Q: What does PBEsol give for Lu (P63/mmc)?
A: The Debye temperature from elastic constants is 199.9 K.
When it is measured, the Debye temperature is 183 K (compiled low-temperature limit).

Q: What does PBEsol give for Al₂AsP (R-3m, No. 166)?
A: The Debye temperature from elastic constants is 459.1 K.

Q: What does PBEsol give for WMoC (P3m1, No. 156)?
A: The Debye temperature from elastic constants is 508.8 K.

Q: What does PBEsol give for TiMo₃ (P4/mmm, No. 123)?
A: The Debye temperature from elastic constants is 431.6 K.

Task: estimate the PET-OMAD-S (machine-learned potential) result for ZrAl (P4/mmm, No. 123).
Answer: Debye temperature from elastic constants 397.6 K

Task: estimate the PBEsol result for AlB2-type ScB₂ (P6/mmm, No. 191) (at 10 GPa).
Answer: Debye temperature from elastic constants 1172 K
Experiment gives ScB2 (AlB2 type, P6/mmm) at ambient pressure a Debye temperature of 1020 K.

Q: What does PBEsol give for TiTaB₂ (P4/mmm, No. 123) (on the lattice of TiTaC2)?
A: The Debye temperature from elastic constants is 628.0 K.

Task: estimate the PET-OMAD-S (machine-learned potential) result for delafossite InCuO₂ (R-3m, No. 166).
Answer: Debye temperature from elastic constants 316.9 K

Q: What does PBEsol give for In₂NAs (P-4m2, No. 115)?
A: The Debye temperature from elastic constants is 247.6 K.

Q: What does PBEsol give for GaAl₂N₃ (I-4m2, No. 119)?
A: The Debye temperature from elastic constants is 774.0 K.

Q: What does PBEsol give for GaAlNP (Pmm2, No. 25)?
A: The Debye temperature from elastic constants is 544.3 K.

Q: What does r²SCAN give for In₂PAs (R-3m, No. 166)?
A: The Debye temperature from elastic constants is 282.5 K.

Q: What does PBEsol give for GaAl₂N₂As (I-4m2, No. 119)?
A: The Debye temperature from elastic constants is 490.9 K.

Task: estimate the r²SCAN result for NaCu2 (P6/mmm).
Answer: Debye temperature from elastic constants 235.3 K

Q: What does PBEsol give for GaAl₂P₂Sb (I-4m2, No. 119)?
A: The Debye temperature from elastic constants is 379.6 K.

Task: estimate the rigid-ion Morse (force field) result for BaSr₃Sn₄O₁₂ (Im-3m, No. 229).
Answer: Debye temperature from elastic constants 518.0 K

Task: estimate the PBEsol result for RuIrGeSi (P4mm, No. 99).
Answer: Debye temperature from elastic constants 320.7 K

Task: estimate the PBEsol result for NaThCuS3 (Cmcm).
Answer: Debye temperature from elastic constants 221.2 K

Q: What does PBEsol give for MoSb (P-6m2, No. 187)?
A: The Debye temperature from elastic constants is 360.7 K.

Q: What does PBEsol give for wurtzite InN (P63mc) (-0.8% biaxial strain in the (0001) plane)?
A: The Debye temperature from elastic constants is 372.2 K.
Experimentally, unstrained InN (wurtzite, P63mc) has a Debye temperature of 660 K (calorimetric, calorimetry).

Q: What does PBEsol give for chalcopyrite Ga2PAs (I-42d)?
A: The Debye temperature from elastic constants is 378.1 K.

Task: estimate the PBEsol result for WN (P6₃/mmc, No. 194).
Answer: Debye temperature from elastic constants 416.8 K

Task: estimate the PBE result for Zn₃CdO₄ (Pm-3m, No. 221).
Answer: Debye temperature from elastic constants 416.5 K

Q: What does PBEsol give for Sr₄Te₃O (Pm-3m, No. 221)?
A: The Debye temperature from elastic constants is 235.1 K.